formula & space group & system & experiment & theory & result \\
\hline
Zn12Sr & I4/mmm, tetragonal & - & - & DFT (r2SCAN) & PDOS(EF) of strontium 4d orbitals per eV per atom of Sr 0.62; PDOS(EF) of zinc 3d orbitals per eV per atom of Zn 0.005 \\
Zn3Ag2Y2 & C2/m, monoclinic & - & - & DFT (r2SCAN) & lightness in the CIE L*a*b* color space 82; CIELAB a* (+ red, − green) 0.00; yellowness (b*) 11; colour coordinate C* (CIELAB) 11 \\
InPd6Ba2As & R-3m, rhombohedral & - & - & DFT (r2SCAN) & heat of formation -0.7 eV/atom \\
Cu2Y5Te2 & Cmce, orthorhombic & - & - & r2SCAN+rVV10 & heat of formation -0.8 eV/atom \\
Fe2NbBr8 & C2/m & - & - & hybrid DFT (HSE06) & calculated electronic band gap 1.5 eV \\
Cu3Pd13 & Amm2, orthorhombic & - & - & DFT (r2SCAN) & PDOS(EF) of palladium 4d orbitals per eV per atom of Pd 1.36; PDOS(EF) of copper 3d orbitals per eV per atom of Cu 0.42 \\
TaZn2N3 & Cmc2_1, orthorhombic & electron transport & - & HSE06 + SOC & (PF/τ)_max (300 K) 5.7 ×10¹⁰ W/(m K² s); (PF/τ)_max (600 K) 19 ×10¹⁰ W/(m K² s); (PF/τ)_max (900 K) 34 ×10¹⁰ W/(m K² s) \\
WRb3H7 & Fmm2, orthorhombic & - & - & DFT (r2SCAN) & calculated lowest direct bandgap 1.91 eV; calculated band gap with SOC 1.89 eV \\
Sb2SSe2 & Cm & - & Sb2SSe2 (alloy, Pnma): band gap = 1.25 eV (nanostructure, optical absorption) & DFT-LDA & calculated electronic band gap 0.3 eV \\
hexagonal La2O3 & P-3m1 & F on O's site next to Si on La's site & - & hybrid DFT (HSE06) & net spin moment at charge 0 0 Bohr magnetons \\
dimorphite (As4S3) & - & - & - & r2SCAN+D4 & calculated electronic band gap 2.3 eV \\
Mg3SeS2 & Immm, orthorhombic & - & - & DFT (r2SCAN) & Mg rms displacement from equilibrium along a, ⟨u_a²⟩^(1/2), at 298 K 0.099 angstrom; b-axis RMS displacement of Mg at 298 K 0.101 angstrom; 298 K rms displacement ⟨u_c²⟩^(1/2) of magnesium atoms 0.098 angstrom; Se rms displacement from equilibrium along a, ⟨u_a²⟩^(1/2), at 298 K 0.082 angstrom; b-axis RMS displacement of Se at 298 K 0.078 angstrom; 298 K rms displacement ⟨u_c²⟩^(1/2) of selenium atoms 0.082 angstrom \\
α-BiNbO4 (010) on a monoclinic YTaO4 (001) substrate & - & - & - & r2SCAN+rVV10 & W_sep 0.42 J/m^2; minimum atom–atom distance between film and substrate 2.69 angstrom; interface dipole -0.31 eV \\
V5CuK4O15Cl & P4, tetragonal & - & - & r2SCAN shifted to the HSE06 gap & calculated optical absorption onset relative to Eg 1.22 eV; direct-transition absorption onset at α = 10 × 10⁴ cm⁻¹ 4.40 eV; direct absorption coefficient at 589 nm 0.00 per μm; theoretical maximum power conversion efficiency of a 0.5 μm thick solar cell from direct absorption 3.9 % \\
Ac2SeF4 & R-3m, rhombohedral & - & - & r2SCAN shifted to the HSE06 gap & direct-transition absorption onset at α = 1 × 10⁴ cm⁻¹ 4.76 eV; calculated optical absorption onset relative to Eg 0.02 eV; direct-transition absorption onset at α = 10 × 10⁴ cm⁻¹ 5.33 eV; direct absorption coefficient at 589 nm 0.00 per μm; theoretical maximum power conversion efficiency of a 0.5 μm thick solar cell from direct absorption 0.0 % \\
SrGe3Te4 & Pm, monoclinic & - & - & DFT (PBEsol) & lowest Γ-point phonon frequency excluding acoustic modes (imaginary reported as negative) 28.93 1/cm; threshold energy for strong absorption (10 per micrometer) 0.903 eV; reflectance R at λ = 589 nm 57.43 %; index of refraction n for 589 nm light 3.936; imaginary part of the refractive index at 589 nm 3.552; index of refraction n for 193 nm light 1.212 \\